Simulation summary

Compound, Symmetry, Case, Functional, Result
Al1 C2 Ga1 Mo4, "P-6m2, no. 187", -, r²SCAN, width of the photon-energy range with hyperbolic dispersion 0.00 eV; absorptive part ε_2 of the interband dielectric function averaged from 800 to 2500 nm 28
Fe2Cr3O12, P-1, -, r²SCAN+U, calculated energy gap 2.14 eV
Cl2 Fe2 O4 Sr3, "I4/mmm, no. 139", -, r²SCAN+U, ΔH_f -2.47 eV atom⁻¹
Au1 Co2 Fe2 Ti1, "Imm2, no. 44", +1% biaxial strain in the (001) plane, CHGNet 0.3.0 (machine-learned potential), lowest ω_opt(Γ) (< 0 if imaginary) -73.40 cm^-1
orthorhombic ZrGe2(010) with a face-centered cubic Pb(100) overlayer, -, -, r²SCAN+rVV10, ideal work of separation 1.40 J/m2; shortest nearest-neighbor distance across the interface 2.88 angstrom; work function of Pb minus that of ZrGe2 -0.624 eV
C9H16BNS, Cc, -, r²SCAN+rVV10, average C Bader charge 0.04 e; average H Bader charge -0.03 e; average B Bader charge 1.91 e; average N Bader charge -1.25 e; average S Bader charge -0.52 e
Ag2 O7 V2, "C2/c, no. 15", -, r²SCAN shifted to the HSE06 gap, refractive index at 589 nm normal to the bc plane 2.16; index of refraction along b at a wavelength of 589 nm 5.94; refractive index n_c at 589 nm 4.47
B2 Gd3 H3 O9, "Cc, no. 9", -, "an estimate of Ce³⁺'s light (r²SCAN+U ΔSCF and a learned potential's force constants, scaled to measurement)", predicted energy of the 5d–4f luminescence of Ce³⁺ 3.26 eV
C2 Ni1 Th2, "I4/mmm, no. 139", -, anisotropic Eliashberg theory in PBEsol, superconducting critical temperature T_c (anisotropic Migdal–Eliashberg) 0.0 K
Br4 Ru1, "Cmmm, no. 65", -, r²SCAN+rVV10, electron DOS effective mass 8.9 m_0; effective conduction band density of states (300 K) 6.7e+20 cm⁻³; spacing of the two lowest conduction bands in the spin channel of the CBM 0.00 eV; hole effective mass 3.6 m_0; hole density-of-states effective mass 7.9 m_0; effective density of states for holes at T = 300 K 5.6e+20 cm⁻³
Cu2 Ga1 Se2 Te1, "Cc, no. 9", -, r²SCAN, average Cu Bader charge 0.37 e; average Ga Bader charge 0.94 e; average Te Bader charge -0.32 e; average Se Bader charge -0.68 e
V3Sb2S6, P63/mcm, -, r²SCAN, avg. on-site spring constant k of V 267 N/m; avg. on-site spring constant k of Sb 52 N/m; avg. on-site spring constant k of S 172 N/m
In4 Ir1 Pd2, "I4/mmm, no. 139", -, r²SCAN, ρλ along the worst axis 10.6 ×10⁻¹⁶ Ω m²
Ca2 Cu1 Rh3 Sn4, "P-4m2, no. 115", -, r²SCAN, plasma frequency ω_p 4.35 eV; root-mean-square Fermi velocity 5.27 ×10⁵ m/s; resistivity–mean free path product (ρλ) 14.3 ×10⁻¹⁶ Ω m²; min. plasma freq. 3.12 eV; maximum plasma energy ħω_p 4.85 eV; resistivity × MFP along the best axis 11.5 ×10⁻¹⁶ Ω m²
tetragonal KN3(001)/tetragonal InGaAs2(100) [zincblende (110)], -, -, r²SCAN+rVV10 with HSE06 band edges, valence band offset of KN3 with respect to InGaAs2 -2.46 eV; conduction band offset of KN3 with respect to InGaAs2 2.51 eV
Br2 Cl4 Ir1 Li2, "P-1, no. 2", "+2% biaxial strain in the (001) plane, other dimensions held", LDA, calculated energy gap 0.00 eV
Hg1 Mg3 S2 Se2, "R3m, no. 160", -, LDA, "calculated direct gap E_g,dir 1.083 eV"
Ge3 Ir1 Sr1, "I4mm, no. 107", "neutral Sr monovacancy, 25-atom cell, from the pure elements", PET-OMat-S (machine-learned potential), formation energy 3.28 eV
Ba1 Bi2 Cu1 Pt1, "P2_1/m, no. 11", -, r²SCAN+rVV10, calculated energy gap 0.00 eV
Ca2AuZn4Ga3, P-4m2, -, r²SCAN, width of the photon-energy range with hyperbolic dispersion 0.00 eV; absorptive part ε_2 of the interband dielectric function averaged from 800 to 2500 nm 32
Ba2 Mn1 O22 Sr6 Ti7, "Cmm2, no. 35", -, HSE06, size of the largest magnetic moment inside any manganese atomic sphere 3.96 μB
Rb2 S6 U2 Zn1, "C2/m, no. 12", -, HSE06, calculated minimum direct band gap 2.39 eV
Ca2 Ga1 Ni4 Si3, "P-4m2, no. 115", -, r²SCAN, interband ε_2 at 3 eV 7.0; interband ε_2 at 5 eV 7.1
Ga1 Mg6 O8, "Fm-3m, no. 225", -, r²SCAN, Ga 4s PDOS at E_F (states/eV/Ga atom) 0.00; Ga 4p PDOS at E_F (states/eV/Ga atom) 0.006; O 2p PDOS at E_F (states/eV/O atom) 0.49